{"formula": "KNb4O5F (P4/mmm, 11 atoms per cell, diffraction)", "source": "measured", "volume of the conventional unit cell [Å³]": 145}
{"formula": "Bi12TiO20 (I23, Z = 2)", "source": "measured", "volume of the conventional unit cell [Å³]": 1050}
{"formula": "C6H4Br5Mo2S4 (R-3, hexagonal axes, 189 atoms per cell, 300 K, diffraction)", "source": "measured", "volume of the conventional unit cell [Å³]": 3680}
{"formula": "Y2Si3O3N4 (P-421m, Z = 2)", "source": "measured", "volume of the conventional unit cell [Å³]": 283}
{"formula": "Cd(OH)2 (P-3m1, 5 atoms per cell)", "source": "measured", "volume of the conventional unit cell [Å³]": 50}
{"formula": "ErOBr (P4/nmm, 6 atoms per cell)", "source": "measured", "volume of the conventional unit cell [Å³]": 121}
{"formula": "Nd(Al5Fe)2 (Cmcm, Z = 4, 295 K, neutron powder diffraction)", "source": "measured", "volume of the conventional unit cell [Å³]": 836}
{"formula": "PrPt2 (Fd-3m, 24 atoms per cell, diffraction)", "source": "measured", "volume of the conventional unit cell [Å³]": 458}
{"formula": "Fe2O3 (hematite, R-3c, hexagonal axes, 30 atoms per cell, powder XRD Rietveld)", "source": "measured", "volume of the conventional unit cell [Å³]": 304}
{"formula": "LuRh (CsCl type, Pm-3m, 2 atoms per cell, 298 K)", "source": "measured", "volume of the conventional unit cell [Å³]": 37}
{"formula": "C15H20S (P-1, Z = 2, 293 K, diffraction)", "source": "measured", "volume of the conventional unit cell [Å³]": 665}
{"formula": "Cu3NbS4 (P-43m, Z = 1, powder XRD)", "source": "measured", "volume of the conventional unit cell [Å³]": 166}
{"formula": "Eu(SnPd)2 (P4/nmm, Z = 2, single crystal, single-crystal X-ray diffraction)", "source": "measured", "volume of the conventional unit cell [Å³]": 224}
{"formula": "V3Pd (Pm-3n, Z = 2, diffraction)", "source": "measured", "volume of the conventional unit cell [Å³]": 112}
{"formula": "Eu3Cu8Sn4 (P63mc, Z = 2, 293 K, diffraction)", "source": "measured", "volume of the conventional unit cell [Å³]": 578}
{"formula": "KVSO6 (P212121, 36 atoms per cell, powder, neutron and X-ray diffraction)", "source": "measured", "volume of the conventional unit cell [Å³]": 502}